Calculated properties

crystal, symmetry, case, experiment, method, remark, result
sulvanite-type copper tantalum selenide, -, -, -, r²SCAN, -, cell volume per atom 22.7 Å³ per atom
SiH, P-3m1, -, -, LDA, -, calculated smallest valence-to-conduction band gap at the same k-point 2.073 eV
orthorhombic LiLaAl2, Cmcm, -, -, r²SCAN, -, mass density 3.38 g/cm³; energy of cohesion 3.46 eV/atom; N(EF) 0.642 per eV per atom
perovskite calcium zirconium sulfide, -, -, -, r²SCAN, -, mass density 3.39 g/cm³; ΔE vs. competing phases 29 meV/atom; energy of cohesion 5.36 eV/atom
SrCdBiH, R-3m, -, -, PBEsol, -, ΔHf -0.44 eV/atom
monoclinic CsFeO2, Cc, transition: Curie, -, r2SCAN linear response, -, mean-field Curie temperature from linear-response theory 1634 K; Curie-Weiss temperature from linear response -1556 K; magnon band width W_mag (linear-response method) 187 meV
monoclinic KHgScS3, P21/m, "gap: HSE06, wavelength: 589, thickness: 500", -, "r2SCAN+rVV10 with independent particles and HSE06's gap, at long wavelengths", -, zero-frequency IPA refractive index n(0) 2.33; IPA birefringence Δn(0) in the static limit 0.453
3R-tantalum disulphide, R3m, -, -, r2SCAN+rVV10, -, max. eigenvalue of the ωp tensor 2.79 eV; difference between the maximum and minimum plasma frequencies 2.28 eV
orthorhombic cesium trichlorochromate(II) (CsCrCl3), Cmcm, -, -, HSE06, -, net spin moment 0.00 μB/atom
TiGeTe6, C2/m, -, -, r2SCAN+rVV10, -, ΔHf -0.32 eV/atom
KN3, P4/mmm, -, -, DD-RSH-CAM, -, calculated band-gap energy 7.32 eV
orthorhombic lithium aluminum disulfide (LiAlS2), Pna21, -, -, r²SCAN, -, optical permittivity ε_opt 4.01
cubic Ga3Pt, Pm-3n, lattice fixed to that of Ti3Pt, -, r²SCAN, -, DOS near EF (about ±0.2 eV) 0.378 states/eV per atom
monoclinic indium(II) telluride (InTe), C2/m, -, "InTe (I4/mcm): band gap = 0.22 eV (polycrystal, optical absorption)", HSE06, -, calculated band-gap energy 1.02 eV
rhombohedral HfSiC2, R3m, "+2.4% biaxial strain parallel to (0001), zero out-of-plane strain", -, PBEsol, doubtful, effective mass of electrons 0.49 mₑ
rhombohedral ordered HgIn2Se0.5S3.5, R3m, -, -, HSE06, -, calculated direct gap Eg^dir 1.30 eV
rhombohedral ordered In0.5Al0.5Sb(11-20) surface, R3m, slab thickness = 6.8 Å, -, PBE, -, VBM depth below vacuum 4.77 eV
orthorhombic CsNa2PS4, Pmn21, -, -, r2SCAN+rVV10, -, net spin moment 0.00 μB/atom
orthorhombic CaLaNiN2, Cmcm, spin-paired calculation, -, r²SCAN, -, elastic shear modulus 32 GPa; Young's modulus of elasticity 86 GPa
LaMnO3, R-3c, "double counting: following, kelvin: 600", "LaMnO3 (orthorhombic perovskite, Pnma): band gap = 1.3 eV", "PBEsol+DMFT at 600 K, paramagnetic", -, "Eg (DMFT, paramagnetic) 0.0 eV; largest persistent on-site moment along one axis in the paramagnetic DMFT solution 3.9 μB; maximum DMFT instantaneous local moment √⟨m_z²⟩ 3.99 μB"
hexagonal ScAuGe, P63mc, "+1% biaxial strain parallel to (0001), zero out-of-plane strain", "unstrained ScAuGe (P63mc): resistivity = 60 μΩ cm (polycrystal, 300 K)", PBEsol, doubtful, "ρab (phonon-limited, 300 K) 47.92 μΩ-cm; c-axis ρe-ph at 300 K 126.9 μΩ-cm; dimensionless electron–phonon coupling λel-ph 0.198; electron mean free path at 300 K 37.84 nm"
Sc2ZnGe, Fm-3m, -, -, r²SCAN, -, ΔHf -0.55 eV/atom
Mo6PtAl, Pm-3, "+3% uniaxial strain along [110], other dimensions held", -, PBEsol, -, mean NN distance 2.532 Å; smallest first-neighbour distance of molybdenum 2.426 Å; longest Mo–X distance (X = first-shell neighbor) 3.110 Å
monoclinic ordered Si0.5Sn0.25Ge0.25, Pm, -, -, PET-OMAD-S (machine-learned potential), -, ΔHf 0.08 eV/atom